| Formula | Space group | Method | Remark | Result | experiment |
|---|---|---|---|---|---|
| CaGeS2 | Pmc21, No. 26 | r2SCAN | - | elastic constant (C44) 15.7 GPa; elastic constant (C55) 32.5 GPa; elastic constant (C66) 54.2 GPa | - |
| Am2O2(CO3) | Cmcm, No. 63 | r2SCAN | - | nearest neighbours (C–O) 1.28 Å; nearest neighbours (Am–O) 2.31 Å | - |
| Rb4P2Se6·4H2O | Pnnm | r2SCAN + spin-orbit coupling | - | valence spin splitting 0.00 meV; valence spin splitting coefficient α 0.00 eV Å; conduction spin splitting 0.00 meV; conduction spin splitting coefficient α 0.00 eV Å | - |
| Sr2Pd4ZnSn3 | P-4m2, No. 115 | r2SCAN | - | resistivity times mean free path along worst axis 27.2 ×10⁻¹⁶ Ω m² | - |
| Zn2GeO4 (zinc germanate) | Pnma, No. 62 | HSE06 | - | calculated band gap 4.0 eV | Zn2GeO4 (R-3): band gap = 4.4 eV (powder, diffuse reflectance) |
| RbCdMnBr5 | C2/c | r2SCAN+U+rVV10 | - | electrons per atom (filled shells, Rb 4p) 6.0; band centre from the valence band top (filled shells, Rb 4p) -9.12 eV; electrons per atom (filled shells, Cd 4d) 10; band centre from the valence band top (filled shells, Cd 4d) -7.19 eV; electrons per atom (filled shells, Mn 3d) 5.2; band centre from the valence band top (filled shells, Mn 3d) -2.78 eV | - |
| Sc2ZnAs | Amm2 | r2SCAN | - | wavelength (dip in reflectance) 630 nm; reflectance (dip in reflectance) 33 % | - |
| KNb6S8 | P-3, No. 147 | r2SCAN | - | net moment 0.0 μB per atom | - |
| Bi2ZnO4 | P42/mbc, No. 135 | HSE06 | - | calculated least direct gap 3.58 eV; calculated band gap with spin-orbit coupling 3.44 eV; calculated least direct gap with spin-orbit coupling 3.44 eV | - |
| Pd16S7(110)/CoSi2(110) interface | - | r2SCAN+rVV10 | - | work of separation 3.09 J/m²; shortest distance across 2.27 Å | - |
| FeCo2 | Cmcm, No. 63 | r2SCAN | - | calculated band gap 0.0 eV | - |
| Ni6GaGe | P4/mmm, No. 123 | r2SCAN + spin-orbit coupling | - | magnetic anisotropy energy 0.0004 meV per magnetic atom; spin magnetisation 0.17 T | - |
| Ba4YMn3O12 | R-3m, No. 166 | r2SCAN+U | - | rms displacement along one axis at 298 K (Ba) 0.093 Å; rms displacement along one axis at 298 K (Y) 0.067 Å; rms displacement along one axis at 298 K (Mn) 0.067 Å; rms displacement along one axis at 298 K (O) 0.096 Å | - |
| In2Ga3Sb5 | I-4m2, No. 119 | PBEsol | without LO-TO splitting | top optical phonon 212 cm⁻¹ | - |
| TiCu2Al/SiGe(100) | - | r2SCAN with HSE06 band edges | this method failed its lab check | electron barrier 0.33 eV; hole barrier 0.70 eV | - |
| LaCrWO6 | P-31c, No. 163 | r2SCAN+U | - | electrons per atom (filled shells, W 5d) 2.9; band centre from the valence band top (filled shells, W 5d) -5.29 eV; electrons per atom (filled shells, O 2p) 4.9; band centre from the valence band top (filled shells, O 2p) -3.32 eV | - |